DFT-HSE06 gives AlNb2Ru3 (110) in P4/mmm, #123 (8.7 Å film) (remark: doubtful) a DOS within ~0.2 eV of E_F of 0.363 states/eV per atom.

r2SCAN+rVV10 predicts that Ag3ISe in P21, #4 has an E_f of -0.16 eV/atom.

OFR2 gives CGeSn2 in P63mc, #186 (-3.6% biaxial strain in the (10-10) plane, other dimensions held) a DOS within ~0.2 eV of E_F of 0.166 states/eV per atom.

r2SCAN+rVV10 with HSE06 band edges gives an orthorhombic AgCuS(010)/SiO2(100) (P41212) junction a VBO (AgCuS relative to SiO2) of 3.73 eV and a CBO (AgCuS relative to SiO2) of -2.70 eV.

r2SCAN+rVV10 with HSE06 band edges predicts that N-site O (ON) in C4H6N8S2 in P21/c, #14 (site 4e at 0.07 0.72 0.49) has a charge-state transition level (+1/0) referenced to the VBM of 0.81 eV, a charge-state transition level (+1/0) under the CBM of 3.75 eV, a charge-state transition level (0/-1) referenced to the VBM of 2.94 eV and a charge-state transition level (0/-1) under the CBM of 1.62 eV.

DFT-r2SCAN gives La2Rh2AuSi3 in Amm2 an E_f of -1.06 eV/atom.

r2SCAN+rVV10 predicts that AsBa2GaN in P21/m, #11 has a distance between the nearest gallium and nitrogen atoms of 1.88 angstrom, a distance between the nearest gallium and arsenic atoms of 2.49 angstrom and a distance between the nearest barium and nitrogen atoms of 2.64 angstrom.

G0W0@r2SCAN gives Ag2Ga3Mg2NaS8 in P2, #3 (start: r²SCAN) a lowest direct r2SCAN+G0W0 bandgap of 3.20 eV and a minimum direct gap minus fundamental gap from G0W0 on top of r2SCAN of 0.09 eV.

DFT-r2SCAN predicts that Cd2Na4O10Si3 in C2/c, #15 has a K_0 of 77 GPa.

EV93 predicts that GeSi2Sn (010) in Fmm2, #42 (19.4 Å film, hydrogen-capped) has a VBM depth below vacuum of 3.99 eV.

DFT-r2SCAN predicts that Al4V in P21/m, #11 has an E_f of -0.23 eV/atom.

r2SCAN+SOC gives Hg2ZnSe3 in Cc (remark: The undoped crystal's own electrons and holes change the coefficient by 10 μV/K or more up to 10¹⁹ per cm³ at 300 K, up to 10²⁰ at 600 K and up to 10²⁰ at 900 K, and the second set's often at heavier doping and lower temperature too. Those values, of which some even have their sign reversed, hang on the gap, and on giving electrons and holes the same relaxation time. r2SCAN usually makes a gap too narrow. HSE06 gives these bands a gap of 0.47 eV) an intrinsic σ/τ along the most conductive axis at 300 K of 0.42 ×10¹⁸ per Ω m s, an intrinsic σ/τ along the most conductive axis at 600 K of 1.1 ×10¹⁸ per Ω m s, an intrinsic σ/τ along the most conductive axis at 900 K of 2.2 ×10¹⁸ per Ω m s, an undoped σ/τ along the second-best conducting axis at 300 K of 0.37 ×10¹⁸ per Ω m s, an undoped σ/τ along the second-best conducting axis at 600 K of 1.0 ×10¹⁸ per Ω m s and an undoped σ/τ along the second-best conducting axis at 900 K of 2.1 ×10¹⁸ per Ω m s.

r2SCAN+rVV10 gives Sc4SiTe3 in P2/c an elongation of the Wulff shape of 1.05, a flatness of the crystal's equilibrium form of 1.044, a proportion of the equilibrium particle surface occupied by the dominant facet type of 51 %, a weighted surface energy γ̄ (Wulff shape) of 0.72 J/m², an energy of formation for a particle 5 nanometres in size of -1.101 eV/atom and a sphericity Ψ of the equilibrium particle shape of 0.85.

r2SCAN's bands fitted to HSE06's (with spin-orbit coupling) gives LiGaS2 in Pna21 a band-gap energy of the bands employed, from HSE06 with spin-orbit coupling (SOC) of 4.28 eV.

DFT-r2SCAN gives MnN2Ni in I-42d, #122 a cell volume per atom of 10.2 Å³/atom.

DFT-r2SCAN gives Au4Ga2Sr3 in C2/m, #12 a stiffness coefficient c11 of 70.3 GPa, a stiffness coefficient c12 of 42.4 GPa, a stiffness coefficient c13 of 37.3 GPa, a stiffness coefficient c22 of 111 GPa, a stiffness coefficient c23 of 40.3 GPa and a stiffness coefficient c33 of 85.5 GPa.

DFT-HSE06 predicts that CaAl2Si2-type BaCd2As2 in P-3m1 has a calculated minimum direct energy gap of 0.946 eV. In the lab, it shows a band gap of 0.73 eV (powder, photoluminescence).

DFT-r2SCAN gives As4CdGe2Zn in I-4, #82 a mean Bader atomic volume of cadmium of 22.5 Å³, a mean Bader atomic volume of zinc of 16.4 Å³, a mean Bader atomic volume of germanium of 19.5 Å³ and a mean Bader atomic volume of arsenic of 28.3 Å³.

r2SCAN+U predicts that Cu2TiV3(PO4)6 in P1 has a copper 3d occupation number per atom of 9.5, an occupied Cu 3d band center relative to the Fermi level of -1.57 eV, a titanium 3d occupation number per atom of 1.9, an occupied Ti 3d band center relative to the Fermi level of -5.91 eV, a vanadium 3d occupation number per atom of 2.9 and an occupied V 3d band center relative to the Fermi level of -3.91 eV.

DFT-HSE06 predicts that Cr on Zn's site in CdZn3Se4 in Amm2 (site 4e at 0.5 0.25 0.25) has a charge-state transition level (+1/0) referenced to the VBM of 0.34 eV and a charge-state transition level (+1/0) under the CBM of 1.69 eV.

DFT (LDA) gives C6Cl4O2 in P21/c (at 4.5 GPa) (remark: doubtful) an effective mass of electrons of 2.37 m_e.

DFT-r2SCAN predicts that Sr2MgCu3Sb4 in P-4m2 has a density of states at the Fermi level of 0.092 per eV per atom.

G0W0+BSE gives O6SbScSr2 in C2/m, #12 a binding energy E_b of the lowest-energy direct exciton of 0.605 eV and an index of refraction at 589 nm (excitons included) of 1.917.

DFT-r2SCAN predicts that GeW in P213, #198 (-3% uniaxial strain along [111]) has a minimum optical phonon frequency ω_min at the Γ point (imaginary modes negative) of 82.98 1/cm.